ZnPdTeO6 in No. 163 (at 600 K) was studied in r²SCAN, where its cubic forces at classical thermal displacements percent of harmonic equals 18, its four phonon percent of heat carrying phonons scattering equals 16 and its tunnelling percent of conductivity equals 11.

Er vacancy in NaErS2 in R-3m was studied in r²SCAN with HSE06 band edges (remark: further charges may be stable), where its zero phonon line (electron capture at charge -2) equals 1.81 eV, its relaxation energy (electron capture at charge -2) equals 0.61 eV, its mean phonon energy (electron capture at charge -2) equals 24 meV, its lower bound on the Huang Rhys factor (electron capture at charge -2) equals 25.2, its classical barrier to nonradiative capture (electron capture at charge -2) equals 0.59 eV and its emission peak if radiative (electron capture at charge -2) equals 1.20 eV.

Within r²SCAN, W2PtNi in Pmm2 is found to have a formation energy of -0.06 eV/atom.

Within r²SCAN, Er(OH)3 in P63/m is found to have a bulk modulus of 89 GPa.

La5MgIn6 in No. 71 was studied in r²SCAN, where its plasma frequency equals 2.81 eV, its rms Fermi velocity equals 4.03 ×10⁵ m/s, its resistivity times mean free path equals 27.8 ×10⁻¹⁶ Ω m², its lowest plasma frequency equals 2.33 eV, its highest plasma frequency equals 3.46 eV and its resistivity times mean free path along best axis equals 19.4 ×10⁻¹⁶ Ω m².

Within HSE06, 3R-CuAlO2 is found to have a bulk modulus in HSE06 of 183 GPa, a shear modulus in HSE06 of 83 GPa and a Young's modulus in HSE06 of 216 GPa. Experiment gives it a bulk modulus of 200 GPa (high-pressure X-ray diffraction).

Tl2NiPdCl6 in No. 225 was studied in r²SCAN+U, where its effective density of valence states at 300 K equals 2.3e+20 per cm³, its distance to the next valence band of its spin equals 0.00 eV and its distance to the valence top of the other spin equals 0.34 eV.

trigonal La2O3(01-11) grown on AgAlTe2(101), fit 2 was studied in r²SCAN+rVV10, where its work of separation equals 1.19 J/m², its shortest distance across equals 1.74 Å and its interface dipole equals -1.89 eV.

Bi2Te2Se in No. 11 was studied in HSE06+SOC, where its undoped Seebeck coefficient (best conducting, 300 K) equals -214 μV/K, its undoped Seebeck coefficient (best conducting, 600 K) equals -213 μV/K, its undoped Seebeck coefficient (best conducting, 900 K) equals -214 μV/K, its undoped Seebeck coefficient (second, 300 K) equals -168 μV/K and its undoped Seebeck coefficient (second, 900 K) equals 23 μV/K.

MoAuAl in No. 107 (on the lattice of NbAuAl) was studied in GGA-PBEsol, where its resistivity times mean free path, ρλ (in the basal plane) equals 8.392 10⁻¹⁶ Ω m² and its resistivity times mean free path, ρλ (along c) equals 22.80 10⁻¹⁶ Ω m².

Within r²SCAN, BiGaO4 in Cmmm is found to have a shear modulus of 82 GPa and a Young's modulus of 215 GPa.

Rb2CoBr4 in No. 62 was studied in HSE06, where its sizes of the largest moments within atomic spheres (Co) equals 2.59 μB.

amorphous Ga65Al29Sn6 oxide was studied in r²SCAN+rVV10 (remark: a learned potential made the glass; this method failed its lab check; its conductivities tend to be low), where its Allen-Feldman thermal conductivity (100 K) equals 0.479 W/(m K), its Allen-Feldman thermal conductivity (150 K) equals 0.671 W/(m K), its Allen-Feldman thermal conductivity (200 K) equals 0.806 W/(m K), its Allen-Feldman thermal conductivity (250 K) equals 0.902 W/(m K), its Allen-Feldman thermal conductivity (400 K) equals 1.06 W/(m K) and its Allen-Feldman thermal conductivity (500 K) equals 1.11 W/(m K).

Within r²SCAN, Ac3MnRe2N8 in No. 164 is found to have an electrons per atom (filled shells, Mn 3d) of 5.3, a band centre from the Fermi level (filled shells, Mn 3d) of -3.18 eV, an electrons per atom (filled shells, Ac 6d) of 1.3, a band centre from the Fermi level (filled shells, Ac 6d) of -4.96 eV, an electrons per atom (filled shells, Ac 5f) of 0.4 and a band centre from the Fermi level (filled shells, Ac 5f) of -4.26 eV.

Magnéli phase Ti5O9 was studied in r²SCAN+U, where its elastic constant (C11) equals 286 GPa, its elastic constant (C12) equals 123 GPa, its elastic constant (C13) equals 141 GPa, its elastic constant (C22) equals 333 GPa, its elastic constant (C23) equals 116 GPa and its elastic constant (C33) equals 316 GPa.

Within GGA-PBEsol, BeOsSn in No. 107 is found to have a lowest optical phonon at the zone centre (negative if imaginary) of 120.6 cm⁻¹.

Within r²SCAN+rVV10, Cs4HfS4 in No. 121 is found to have an energy above hull of 48 meV/atom, a cohesive energy of 4.07 eV/atom, a density of 4.09 g/cm³ and a formation energy with spin-orbit coupling of -1.610 eV/atom.

Within r²SCAN, CaLa2HfP4 in P2/m is found to have an interband ε2 (0.5 eV) of 5.3, an interband ε2 (0.75 eV) of 9.9, an interband ε2 (1 eV) of 12, an interband ε2 (1.25 eV) of 11, an interband ε2 (1.5 eV) of 11 and an interband ε2 (2 eV) of 10.

Within r²SCAN, Zn_Sn[0] in La2Zn5Sn in No. 11 (32-atom cell) is found to have a mean outward shift of the defect site's first shell of neighbours of -0.144 Å and a largest shift of a host atom of 0.190 Å.

Sr2AgZn in P21/m was studied in r²SCAN, where its electrons per atom (filled shells, Ag 4d) equals 9.9, its band centre from the Fermi level (filled shells, Ag 4d) equals -5.08 eV, its electrons per atom (filled shells, Zn 3d) equals 10 and its band centre from the Fermi level (filled shells, Zn 3d) equals -7.45 eV.

Within r²SCAN, Sc2Ru3Ga3 in Pmmm is found to have an electrons per atom (filled shells, Ga 4p) of 2.2 and a band centre from the Fermi level (filled shells, Ga 4p) of -3.48 eV.

Within HSE06+SOC, hole-type charge carriers in Cu2InBSe4 in No. 82 is found to have a Seebeck coefficient at 900 K (doping 1e+18 per cm³) of 735 μV/K, a Seebeck coefficient at 900 K (doping 1e+19 per cm³) of 537 μV/K, a Seebeck coefficient at 900 K (doping 1e+20 per cm³) of 343 μV/K and a Seebeck coefficient at 900 K (doping 1e+21 per cm³) of 172 μV/K.

Within r²SCAN, Sr2Ca3Mg4 in P-3m1 is found to have a shear modulus of 9.6 GPa, a Young's modulus of 25.2 GPa, a Poisson ratio of 0.31, a density of 2.05 g/cm³, a hydrostatic bulk modulus of 22.0 GPa and a universal anisotropy index of 6.8.

Ba2AgSb in No. 38 was studied in r²SCAN+rVV10, where its states at the Fermi level per eV per atom of its element (Ba 5d) equals 0.071, its states at the Fermi level per eV per atom of its element (Ag 4d) equals 0.004, its states at the Fermi level per eV per atom of its element (Sb 5s) equals 0.002 and its states at the Fermi level per eV per atom of its element (Sb 5p) equals 0.043.